First-principles data

orthorhombic uranyl dichloride (UO2Cl2) (#62), S_Cl by r²SCAN with HSE06 band edges -> 300 K emission peak width (FWHM) for capture of a VBM hole by the -1 charge state 0.48 eV
orthorhombic C3H10CdCl2O2S (#33) by HSE06 -> computed Eg^dir 5.68 eV, computed band-gap energy (incl. SOC) 5.68 eV
tetragonal CuSbAs2 (#122), calculated at 600 K by r²SCAN+rVV10 -> a-axis lattice thermal conductivity of a single 100 nm grain 3.0 W/(m·K), κL ∥ b (within one 100 nm grain) 3.0 W/(m·K), lattice thermal conductivity κL of an individual 100 nm crystallite along the c axis 2.8 W/(m·K)
orthorhombic Ba5P2O2 (#46), calculated at 300 K by r²SCAN+rVV10 -> median mean free path of heat-carrying phonons 4.0 nm, thermal-conductivity-weighted median phonon group velocity 1.6 km/s, median phonon lifetime (heat-carrying modes) 3.1 ps
monoclinic GeAs2O4 (#14), N_O, at (0.17, 0.23, 0.81) on a 4e lattice site by r²SCAN with HSE06 band edges -> emission bandwidth at 300 K for electron capture by a center of charge 0 0.63 eV
orthorhombic KCNO (#57) by SevenNet-0 (machine-learned potential) -> volume per atom 17 Å3/atom
C4H12FeN10S4 (P-1) by r²SCAN+rVV10 -> total magnetic moment per atom 0.0 Bohr magnetons per atom
MgCdZn2Te3S (Cm) by PBEsol+D3(BJ) -> directionally averaged hole effective mass (harmonic mean) 0.226 m_e
X1-lutetium monosilicate, Zr_Lu, 4e position (0.36, 0.14, 0.01), grown under conditions most conducive to this defect by r²SCAN with HSE06 band edges -> E_form (EF at midgap) -0.39 eV
orthorhombic TaVIr2O8 (#71), under biaxial strain of -1% in the (001) plane by N12 -> total magnetic moment per atom 0.0 Bohr magnetons per atom
hexagonal Sr3FeN3 (#176) by r²SCAN (remark: without LO-TO splitting) -> maximum zone-center phonon frequency (no LO-TO splitting) 745 cm⁻¹
pyrochlore Sn2Ta2O7, geometry optimized with r2SCAN by G0W0@r²SCAN -> computed Eg^dir 2.78 eV
YPd2Ge2 (I4/mmm) by r²SCAN -> shear modulus μ 39.9 GPa, elastic modulus 108 GPa, Poisson's ratio 0.35, theoretical density 8.16 g cm⁻³, incompressibility K 122 GPa, elastic anisotropy index Aᵁ 0.36
orthorhombic LaCuNb2O7Cl (#55) by r²SCAN shifted to the HSE06 gap -> energy at which direct absorption first reaches 1 per micrometre 3.35 eV, computed blueshift of the absorption onset from the bandgap 0.49 eV, energy at which direct absorption first reaches 10 per micrometre 3.44 eV, α_direct at λ = 589 nm 0.00 per μm, ideal solar conversion efficiency of a 0.5 micron thick PV cell without phonon-assisted absorption 1.9 %
monoclinic Cs2Sb4S7 (#14) by r²SCAN+rVV10 -> electron effective mass m* 0.59 m_e
monoclinic PtTeIBr (#11) by r²SCAN+rVV10 -> formation energy per atom -0.3 eV per atom
tetragonal ZrTi2AgN (#123) by r²SCAN+D3(BJ)-ATM -> average DOS within approximately ±0.4 eV of the Fermi level 0.736 states/eV per atom
monoclinic Mn2TeSe3 (#6) by r²SCAN+rVV10 -> elastic modulus c11 95.9 GPa, elastic modulus c12 29.1 GPa, elastic modulus c13 24.2 GPa, elastic modulus c22 87.7 GPa, elastic modulus c23 27.3 GPa, elastic modulus c33 35.6 GPa
trigonal BaNbVO6 (10-10) (#143), terminated by half a layer of BaO2 over Nb, from the bulk band edges by r²SCAN -> surface ionization potential 6.7 eV
tetragonal Fe2RhSi (#99) by r²SCAN -> average Bader charge of Fe 0.16 e, average Bader charge of Rh -0.82 e, average Bader charge of Si 0.50 e
rhombohedral KNbO3 (R3m), +1.5% uniaxial strain along [1-100] by PET-OMAD-S+D3(BJ) (machine-learned potential) (remark: without LO-TO splitting) -> maximum zone-center phonon frequency (no LO-TO splitting) 568 cm⁻¹ [measured: unstrained KNbO3 (R3m): highest zone-centre phonon 600 cm⁻¹ (A1(TO) frequency)]
triclinic TiNbSbO6 (010) (#2), terminated by O over O and O by r²SCAN -> surface formation energy 0.8 J/m2
InGa2Al3As6 (P3m1) by PET-OMat-S (machine-learned potential) -> volume per atom 25 Å3/atom
CaInN, (100) slab, thickness ≈ 11 Å, indices referred to the ordered cell by GGA-PBEsol -> average DOS within approximately ±0.2 eV of the Fermi level 0.155 states/eV per atom
monoclinic CrPd2Zn6 (#12) by GGA-PBEsol -> average DOS within approximately ±0.2 eV of the Fermi level 0.384 states/eV per atom, spin polarization near the Fermi level 18.18 %, max. atomic spin moment ms 3.269 μB
hexagonal ScInSe2 (#194), (0001)-plane biaxial strain: +2%, cell clamped out of plane by GW (G0W0@HSE06) -> computed bandgap 0.7 eV
monoclinic C5H11NO5 (#9) by DD-r²SCANH -> computed minimum direct band gap 9.764 eV
TiSnPtSe6 (P3m1) by r²SCAN+D3(BJ) -> volume per atom 23 Å3/atom
monoclinic K2LaUTe4 (#10) by r²SCAN+rVV10 -> formation energy relative to the convex hull 0.0 meV atom⁻¹, E_coh 4.26 eV per atom, theoretical density 5.31 g cm⁻³, heat of formation with spin-orbit effects included -1.473 eV per atom
tetragonal Ta2WO6 (#136) by r²SCAN+U -> tantalum 5d occupation number per atom 2.4, VBM-referenced center of mass of the occupied Ta 5d partial DOS -6.16 eV, tungsten 5d occupation number per atom 4.2, VBM-referenced center of mass of the occupied W 5d partial DOS -2.87 eV, oxygen 2p occupation number per atom 4.9, VBM-referenced center of mass of the occupied O 2p partial DOS -5.46 eV
hexagonal Ga5AlAs6 (#185) by HSE06 -> computed Eg^dir 1.51 eV
trigonal Mo3S3Se2Te (#156), uniaxial strain ∥ [1-100]: +0.8% by rVV10 (remark: without LO-TO splitting) -> maximum zone-center phonon frequency (no LO-TO splitting) 420 cm⁻¹